compound	symmetry	case	functional	remark	result	expt.
RbK2Pb2F7	C2/m	-	r2SCAN	-	NN Pb–F separation 2.30 Å; NN K–F separation 2.54 Å; NN Rb–F separation 2.90 Å	-
Pt3Pd–amorphous SiO2 interface	-	-	r2SCAN with HSE06 band edges	a learned potential made the glass; doubtful	p-type Schottky barrier height 4.20 eV	-
NaCeP2Se6	P21/c	-	RPBE	-	theoretical direct band gap 0.34 eV	-
NbSbSe4	P-6m2	-	r2SCAN+rVV10	the magnetic order is undecided	magnetization M 0.16 μB per atom	-
SnIrTe	P21/c	-	r2SCAN	-	density-of-states mass of conduction electrons 1.7 m_0; conduction-band effective DOS at 300 K 5.6e+19 cm⁻³; energy of the next conduction band above the lowest one 0.00 eV; mh* 0.34 m_0; hole DOS mass mdh 0.49 m_0; effective density of states in the valence band at 300 K 8.5e+18 cm⁻³	-
UPS	I4/mmm	-	HISS	-	theoretical bandgap energy 0.00 eV	UPS (P4/nmm): band gap 0 eV (metallic, no gap)
RbZn2(BO3)Br2	R32	-	r2SCAN	-	principal EFG component Vzz at the Rb site -0.162 ×10²¹ V/m²; asymmetry parameter of the electric field gradient at Rb 0.00; magnitude of the Rb quadrupole coupling constant 0.523 MHz; highest-frequency Rb NQR line 0.261 MHz; principal EFG component Vzz at the Zn site 1.94 ×10²¹ V/m²; asymmetry parameter of the electric field gradient at Zn 0.00	-
BaMgOPo	P63mc	+3% (0001) biaxial strain	r2SCAN	-	softest optical mode frequency at q = 0 (negative if unstable) 38.12 cm^-1	-